crystal & space group & system & method & remark & result & experiment \\
\hline
amorphous Ge$_{27}$S$_{21}$Se$_{26}$Te$_{26}$ & - & - & r2SCAN+rVV10 & a learned potential made the glass & ρ 4.268 g/cm³; Young's modulus 18.584 GPa; ⟨CN⟩ 2.573; avg. bond length 2.424 Å; per-atom formation energy -0.143 eV atom⁻¹ & - \\
SbAsTeSe2 & R3m & Sb on As's site, in the growth that favours it most & r2SCAN+rVV10 with HSE06 band edges & - & formation energy with the Fermi level at midgap 0.10 eV & - \\
YMnFeO$_{5}$ & Pbam & - & r2SCAN+U & - & width of the fully spin-polarized energy window below the VBM 0.81 eV; absolute difference between majority- and minority-spin CBM energies 0.54 eV & - \\
La$_{2}$NiAg$_{3}$ & Pmm2 & - & DFT (r2SCAN) & - & product of resistivity and electron mean free path along the least favourable axis 18.5 ×10⁻¹⁶ Ω m² & - \\
B2 MnNi & Pm-3m & - & DFT (r2SCAN) & - & Drude plasma frequency 6.35 eV; √⟨v_F²⟩ 6.18 ×10⁵ m/s; bulk resistivity × electron mean free path 9.95 ×10⁻¹⁶ Ω m²; charge-current spin polarization P$_{j}$ 80 % & - \\
CaHF & P4/nmm & - & DFT (r2SCAN) & - & unit-cell edge length a 3.850 Å; c lattice constant 5.435 Å; mass density 2.477 g/cm³; average nearest-neighbor distance 2.355 Å & - \\
Fe$_{2}$RhAl$_{4}$ & P2/m & - & DFT (r2SCAN) & - & bulk modulus B$_{0}$ 133 GPa & - \\
SrNb$_{2}$V$_{2}$O$_{11}$ & Cm & - & DFT (r2SCAN) & - & theoretical smallest direct gap 2.73 eV & band gap = 2.01 eV (powder, UV-vis diffuse reflectance) \\